Calculated properties

crystal; symmetry; method; result; experiment
rubidium copper chloride Rb3Cu2Cl7; #68; r2SCAN+rVV10; "mean phonon frequency (Rb) 72 cm-1; mean phonon frequency (Cu) 151 cm-1; mean phonon frequency (Cl) 154 cm-1"; -
TlBiP2S6; #4; DFT-r2SCAN; "mean phonon frequency (Tl) 36 cm-1; mean phonon frequency (Bi) 64 cm-1; mean phonon frequency (P) 404 cm-1; mean phonon frequency (S) 229 cm-1"; -
Co(HSeO3)2·2H2O; P21/c; r2SCAN+U+rVV10; "mean phonon frequency (Co) 203 cm-1; mean phonon frequency (H) 1664 cm-1; mean phonon frequency (Se) 246 cm-1; mean phonon frequency (O) 425 cm-1"; -
Ba2Bi2Si4O13; C2/c; DFT-r2SCAN; "mean phonon frequency (Ba) 97 cm-1; mean phonon frequency (Bi) 107 cm-1; mean phonon frequency (Si) 583 cm-1; mean phonon frequency (O) 465 cm-1"; -
strontium niobium oxide SrNb4O6; #123; DFT-r2SCAN; "mean phonon frequency (Sr) 88 cm-1; mean phonon frequency (Nb) 220 cm-1; mean phonon frequency (O) 418 cm-1"; -
strontium gallium ruthenium oxide Sr6GaRu2O12; #12; DFT-r2SCAN; "mean phonon frequency (Sr) 136 cm-1; mean phonon frequency (Ga) 230 cm-1; mean phonon frequency (Ru) 266 cm-1; mean phonon frequency (O) 369 cm-1"; -
ordered Ga1.5Al0.5O3; #148; DFT-r2SCAN; "mean phonon frequency (Ga) 241 cm-1; mean phonon frequency (Al) 411 cm-1; mean phonon frequency (O) 501 cm-1"; -
manganese chromium vanadium selenide MnCrVSe4; #8; DFT-r2SCAN; "mean phonon frequency (Mn) 156 cm-1; mean phonon frequency (Cr) 193 cm-1; mean phonon frequency (V) 185 cm-1; mean phonon frequency (Se) 143 cm-1"; -
CsCl-type LaTl; -; DFT-r2SCAN; "mean phonon frequency (La) 81 cm-1; mean phonon frequency (Tl) 55 cm-1"; -
B2 HfCo; #221; DFT-r2SCAN; "mean phonon frequency (Hf) 125 cm-1; mean phonon frequency (Co) 176 cm-1"; -
KNaPrNbO5; P4/nmm; DFT-r2SCAN; "mean phonon frequency (K) 101 cm-1; mean phonon frequency (Na) 229 cm-1; mean phonon frequency (Pr) 136 cm-1; mean phonon frequency (Nb) 275 cm-1; mean phonon frequency (O) 405 cm-1"; -
Ag2HgSI2; #36; r2SCAN+rVV10; "mean phonon frequency (Ag) 67 cm-1; mean phonon frequency (Hg) 68 cm-1; mean phonon frequency (S) 266 cm-1; mean phonon frequency (I) 78 cm-1"; -
magnesium manganese fluoride MgMnF5; #2; r2SCAN+U; "mean phonon frequency (Mg) 325 cm-1; mean phonon frequency (Mn) 310 cm-1; mean phonon frequency (F) 297 cm-1"; -
Ni3S4; Fd-3m; DFT-r2SCAN; "mean phonon frequency (Ni) 214 cm-1; mean phonon frequency (S) 285 cm-1"; -
copper gold aluminum selenide CuAuAl2Se4; #121; DFT-r2SCAN; "mean phonon frequency (Cu) 116 cm-1; mean phonon frequency (Au) 39 cm-1; mean phonon frequency (Al) 295 cm-1; mean phonon frequency (Se) 158 cm-1"; -
cesium manganese selenide Cs4MnSe4; #68; r2SCAN+rVV10; "mean phonon frequency (Cs) 53 cm-1; mean phonon frequency (Mn) 221 cm-1; mean phonon frequency (Se) 97 cm-1"; -
calcium rhodium boride Ca2Rh5B4; #69; DFT-r2SCAN; "mean phonon frequency (Ca) 173 cm-1; mean phonon frequency (Rh) 182 cm-1; mean phonon frequency (B) 478 cm-1"; -
Cu2(CH4N2S)(CN)2; #4; DFT-r2SCAN; "mean phonon frequency (Cu) 143 cm-1; mean phonon frequency (C) 736 cm-1; mean phonon frequency (N) 604 cm-1; mean phonon frequency (H) 1683 cm-1; mean phonon frequency (S) 291 cm-1"; -
Ba3P4O13; #2; DFT-r2SCAN; "mean phonon frequency (Ba) 97 cm-1; mean phonon frequency (P) 634 cm-1; mean phonon frequency (O) 499 cm-1"; -
lithium strontium tin sulfide Li2SrSnS4; #121; DFT-r2SCAN; "mean phonon frequency (Li) 299 cm-1; mean phonon frequency (Sr) 97 cm-1; mean phonon frequency (Sn) 152 cm-1; mean phonon frequency (S) 220 cm-1"; -
ErPO4; I41/amd; DFT-r2SCAN; "mean phonon frequency (Er) 148 cm-1; mean phonon frequency (P) 656 cm-1; mean phonon frequency (O) 523 cm-1"; -
calcium zinc antimonide CaZn2Sb2; #164; r2SCAN+rVV10; "mean phonon frequency 124 cm-1; Debye temperature of the mean phonon frequency 238 K; widest phonon gap 0 cm-1; zero point energy 23.0 meV/atom; isochoric specific heat at 298 K 0.291 J/(g K)"; Debye temperature = 234 K (trigonal CaAl2Si2 type, calorimetric, specific heat)
NaAlGe; P4/nmm; DFT-r2SCAN; "mean phonon frequency (Na) 141 cm-1; mean phonon frequency (Al) 254 cm-1; mean phonon frequency (Ge) 145 cm-1"; -
intermetallic Nd2MgCu2; #127; DFT-r2SCAN; "mean phonon frequency (Nd) 85 cm-1; mean phonon frequency (Mg) 177 cm-1; mean phonon frequency (Cu) 114 cm-1"; -
aluminum tin telluride Al2SnTe; #122; r2SCAN+rVV10; "mean phonon frequency (Al) 256 cm-1; mean phonon frequency (Sn) 117 cm-1; mean phonon frequency (Te) 103 cm-1"; -
Sr3Cu2Fe2O5S2; #139; DFT-r2SCAN; "mean phonon frequency (Sr) 130 cm-1; mean phonon frequency (Cu) 92 cm-1; mean phonon frequency (Fe) 261 cm-1; mean phonon frequency (O) 375 cm-1; mean phonon frequency (S) 226 cm-1"; -
ordered BaSe0.2S0.8; #71; r2SCAN+rVV10; "mean phonon frequency (Ba) 89 cm-1; mean phonon frequency (Se) 116 cm-1; mean phonon frequency (S) 174 cm-1"; -
lithium vanadium oxide Li3VO4; #31; DFT-r2SCAN; "mean phonon frequency (Li) 409 cm-1; mean phonon frequency (V) 419 cm-1; mean phonon frequency (O) 445 cm-1"; -
NiSiTe; #29; DFT-r2SCAN; "mean phonon frequency (Ni) 210 cm-1; mean phonon frequency (Si) 265 cm-1; mean phonon frequency (Te) 135 cm-1"; -
indium chromium chloride InCrCl6; #5; r2SCAN+U+rVV10; "mean phonon frequency (In) 131 cm-1; mean phonon frequency (Cr) 248 cm-1; mean phonon frequency (Cl) 194 cm-1"; -
gadolinium cobalt iodide Gd7CoI12; #1; r2SCAN+rVV10; "mean phonon frequency 91 cm-1; Debye temperature of the mean phonon frequency 175 K; widest phonon gap 65 cm-1; zero point energy 17.0 meV/atom; isochoric specific heat at 298 K 0.182 J/(g K)"; -
Mg2VO3; P-3m1; r2SCAN+U; "mean phonon frequency (Mg) 348 cm-1; mean phonon frequency (V) 268 cm-1; mean phonon frequency (O) 447 cm-1"; -